Task: estimate the r2SCAN+rVV10 result for FeScGeSe5 (Cm).
Answer: net magnetic moment μ 0.00 μB/atom

Task: estimate the DFT-r2SCAN result for a pair of Ga_In and In_Ga antisite defects in ordered In0.75Ga0.25N (Cm) (charge: 0).
Answer: site-exchange energy for two neighboring atoms -0.43 eV

Q: What does GAM give for C16H10ZnN4O2 (P-1) (uniaxially strained by +2.4% along [100]) (remark: doubtful)?
A: The direction-averaged hole mass mh (harmonic mean) is 3.851 m_e.

Task: estimate the DFT-r2SCAN result for La7RhPt4 (Cm).
Answer: second-order elastic constant C11 87.4 GPa, second-order elastic constant C12 50.9 GPa, second-order elastic constant C13 42.0 GPa, second-order elastic constant C22 91.5 GPa, second-order elastic constant C23 40.0 GPa and second-order elastic constant C33 79.9 GPa

Q: What does DFT-r2SCAN give for Ca2ZrTiSi2O10 (P-1) (evaluated at temperature T = 600 K)?
A: The median phonon mean free path for heat conduction is 2.0 nm, the thermal-conductivity-weighted median phonon group velocity is 3.5 km/s and the median lifetime of heat-carrying phonons is 0.67 ps.

Task: estimate the DFT-PBEsol result for the point defect F_O (site 1 of 2) in BaO2 (Cmce) (site fraction 1/16).
Answer: total magnetic moment per cell 1 μ_B and maximum local spin moment 0.122 μ_B

Q: What does r2SCAN+rVV10 give for Zn2V2O7(021) on a SnS2(0001) substrate?
A: The work of separation (WoS) is 0.200 J/m², the shortest nearest-neighbor distance across the interface is 2.82 angstrom and the interfacial dipole is 0.165 eV.

Q: What does DFT-HSE06 give for Ra2ScWO6 (R-3m)?
A: The largest absolute integrated magnetization in any W atomic sphere is 0.42 μ_B.

Q: What does DFT-r2SCAN give for Bi7Ta3O18 (C2/m)?
A: The second-order elastic constant C46 is 12.4 GPa.

Q: What does vdW-DF-cx give for IrS2 (Pnma)?
A: The a is 19.814 angstrom, the b-axis lattice constant is 3.579 angstrom and the lattice parameter c is 5.625 angstrom.
Experiment gives it a = 19.791, b = 3.567, c = 5.624 Å (diffraction, on the paper's own axes).

Q: What does DFT-r2SCAN give for Li5NbO5 (C2/m)?
A: The hole effective mass at 27° from the c* axis is 1.3 m_e, the mh* along b is 1.4 m_e and the hole effective mass mh* at 27° from [100] is 19 m_e.

Q: What does DFT-r2SCAN give for Cu3AuZn2 (C2/c)?
A: The Drude plasma frequency is 7.50 eV, the rms electron group velocity at EF is 9.72 ×10⁵ m/s, the figure of merit ρ0λ is 8.89 ×10⁻¹⁶ Ω m², the smallest principal plasma frequency is 7.33 eV, the ωp,max is 7.64 eV and the resistivity × MFP along the best axis is 8.42 ×10⁻¹⁶ Ω m².

Q: What does r2SCAN+rVV10 give for Rb3NaTh2Te6 (C2/m)?
A: The calculated minimum direct band gap is 1.56 eV and the calculated band-gap energy (incl. SOC) is 1.38 eV.

Task: estimate the LDA (VWN) result for TaNb2Au6 (R-3m) (at 6 GPa).
Answer: electronic density of states near the Fermi level (within about 0.2 eV) 0.291 states/eV per atom

Q: What does DFT-r2SCAN give for BaMgAgZn2 (Imm2)?
A: The elastic shear modulus is 12.4 GPa, the E-modulus is 33.7 GPa, the Poisson ratio (ν) is 0.36, the crystal density is 5.49 g/cm^3, the bulk modulus is 41.4 GPa and the universal anisotropy factor AU is 1.1.

Q: What does DFT-PBEsol give for Ga3Al4P3As4 (R3m)?
A: The frequency of the lowest Γ-point optical mode (negative values denote imaginary frequencies) is 39.92 cm^-1.